Ti2NbAl5 (I4/mmm) was studied in PBEsol, where its lowest zone-center optical phonon frequency (negative if imaginary) equals 155.3 1/cm, its directionally averaged linear coefficient of thermal expansion (CTE) at room temperature equals 9.585 ×10⁻⁶ K⁻¹, its Grüneisen constant γ at room temperature equals 1.521, its Cp at room temperature equals 182.08 J/(mol K) and its S_298.15 equals 190.00 J/(mol K).

ScGa2AlN4 (P2/m) was studied in PBEsol, where its lowest zone-center optical phonon frequency (negative if imaginary) equals 134.3 1/cm, its average high-frequency dielectric constant equals 7.908, its directionally averaged linear coefficient of thermal expansion (CTE) at room temperature equals 10.21 ×10⁻⁶ K⁻¹, its Grüneisen constant γ at room temperature equals 2.148, its Cp at room temperature equals 155.28 J/(mol K) and its S_298.15 equals 136.56 J/(mol K).

TiNbMo2 (Fm-3m) was studied in PBEsol, where its lowest zone-center optical phonon frequency (negative if imaginary) equals 180.3 1/cm, its directionally averaged linear coefficient of thermal expansion (CTE) at room temperature equals 6.897 ×10⁻⁶ K⁻¹, its Grüneisen constant γ at room temperature equals 1.708, its Cp at room temperature equals 97.04 J/(mol K) and its S_298.15 equals 122.28 J/(mol K).

Within r2SCAN, TaCoCuAl (F-43m) is found to have a lowest zone-center optical phonon frequency (negative if imaginary) of 149.3 1/cm, a directionally averaged linear coefficient of thermal expansion (CTE) at room temperature of 8.840 ×10⁻⁶ K⁻¹, a Grüneisen constant γ at room temperature of 1.876, a Cp at room temperature of 93.40 J/(mol K) and a S_298.15 of 123.92 J/(mol K).

Within PET-OMAD-S (machine-learned potential), CSi4 (C2/m) is found to have a lowest zone-center optical phonon frequency (negative if imaginary) of 116.5 1/cm, a directionally averaged linear coefficient of thermal expansion (CTE) at room temperature of 2.455 ×10⁻⁶ K⁻¹, a Grüneisen constant γ at room temperature of 0.438, a Cp at room temperature of 91.40 J/(mol K) and a S_298.15 of 83.45 J/(mol K).

chromatite (CaCrO4) (at 2.5 GPa) was studied in PET-OMAD-S (machine-learned potential), where its lowest zone-center optical phonon frequency (negative if imaginary) equals 19.60 1/cm, its directionally averaged linear coefficient of thermal expansion (CTE) at room temperature equals 4.957 ×10⁻⁶ K⁻¹, its Grüneisen constant γ at room temperature equals 0.566, its Cp at room temperature equals 110.10 J/(mol K) and its S_298.15 equals 119.70 J/(mol K). When CaCrO4 (I41/amd) at ambient pressure is measured, the linear thermal expansion coefficient is 20.6 10⁻⁶/K (powder, along c, 298 to 848 K, variable-temperature X-ray diffraction). When CaCrO4 (tetragonal, I41/amd) at ambient pressure is measured, the standard entropy is 134 J/(mol K).

GeSn2SiO8 (Cmm2) was studied in PBEsol, where its lowest zone-center optical phonon frequency (negative if imaginary) equals 131.8 1/cm, its average high-frequency dielectric constant equals 4.329, its directionally averaged linear coefficient of thermal expansion (CTE) at room temperature equals 4.848 ×10⁻⁶ K⁻¹, its Grüneisen constant γ at room temperature equals 1.088, its Cp at room temperature equals 211.9 J/(mol K) and its S_298.15 equals 181.0 J/(mol K).

PdAu (Pmma) was studied in PBEsol, where its lowest zone-center optical phonon frequency (negative if imaginary) equals 53.81 1/cm, its directionally averaged linear coefficient of thermal expansion (CTE) at room temperature equals 11.57 ×10⁻⁶ K⁻¹, its Grüneisen constant γ at room temperature equals 2.521, its Cp at room temperature equals 50.60 J/(mol K) and its S_298.15 equals 81.64 J/(mol K).